Calculated properties

Mg1 Zr3 (Pmmn) by LDA -> bulk modulus K 90 GPa
Na2SrVO(PO4)2 (Pnma) by r²SCAN+U -> bulk modulus K 88 GPa
La2Pt4GaAl (P-3m1) by r²SCAN -> bulk modulus K 110 GPa
chalcopyrite zinc silicon phosphide (I-42d) by r²SCAN+rVV10 -> bulk modulus K 96 GPa [experiment: bulk modulus 97.5 GPa (powder)]
O8 P2 Sb1 V1 (P2_1/m) by r²SCAN+U -> bulk modulus K 55 GPa
Bi1 O7 Sb1 Se1 (P-3) by r²SCAN+rVV10 -> bulk modulus K 57 GPa
Bi1 Ga1 Hf2 O16 Ti4 (P2) by r²SCAN+rVV10 -> bulk modulus K 178 GPa
CaMg2F6 (C2/m) by r²SCAN -> bulk modulus K 72 GPa
Al1 Ga3 La1 (I4mm) by r²SCAN -> bulk modulus K 72 GPa
Ba1 Fe1 N3 (C2/m) by r²SCAN -> bulk modulus K 46 GPa
N3 Sc1 Zr2 (Immm) by r²SCAN -> bulk modulus K 248 GPa
B2 cobalt aluminide (Pm-3m) by r²SCAN -> bulk modulus K 177 GPa [experiment: bulk modulus 162 GPa (CsCl type)]
Co3Ni (Pmmn) by r²SCAN -> bulk modulus K 229 GPa
hexagonal lithium peroxide by r²SCAN+rVV10 -> bulk modulus K 84 GPa [experiment: bulk modulus 94.77 GPa (powder, synchrotron XRD in a diamond anvil cell to 57 GPa)]
As3 Se5 Y8 (R-3m) by r²SCAN -> bulk modulus K 81 GPa
Al4 Mg1 Pd3 Sr2 (P-4m2) by r²SCAN -> bulk modulus K 72 GPa
Al12Si (Im-3) by r²SCAN -> bulk modulus K 80 GPa
Pd4 Ti1 V1 (C2/m) by PBEsol -> bulk modulus K 206 GPa
BaSrO2 (P-6m2), 1 + 1 superlattice by HSE06 -> bulk modulus K 81 GPa
TeSeO4 (P21) by r²SCAN+rVV10 -> bulk modulus K 34 GPa
Al1 Nb2 Ta8 (P-1) by r²SCAN -> bulk modulus K 188 GPa
Co1 Nb2 Ni3 (R-3m) by HSE06 -> bulk modulus K 235 GPa
Al1 In1 O3 (R-3) by r²SCAN -> bulk modulus K 210 GPa
C4H7LiO6 (P2_1/c) by r²SCAN+rVV10 -> bulk modulus K 21 GPa
N1 V3 Zn1 (Cmcm) by r²SCAN -> bulk modulus K 168 GPa
TiNiGe half-Heusler by r²SCAN -> bulk modulus K 160 GPa
Be1 Mn3 Nb2 (P6_3/mmc) by r²SCAN -> bulk modulus K 99 GPa
Al2 Ba1 Sn2 Sr2 (Immm) by r²SCAN -> bulk modulus K 38 GPa
G-phase Zr6Ni7Al16 by r²SCAN -> bulk modulus K 142 GPa
Y4BiSb3 (Pm-3m) by r²SCAN+rVV10 -> bulk modulus K 64 GPa
Ba2 Fe1 O5 Sc1 (P2_1/m) by r²SCAN+U -> bulk modulus K 100 GPa
dinickel germanide (Ni2Ge) (P-62m) by r²SCAN (remark: doubtful) -> bulk modulus K 177 GPa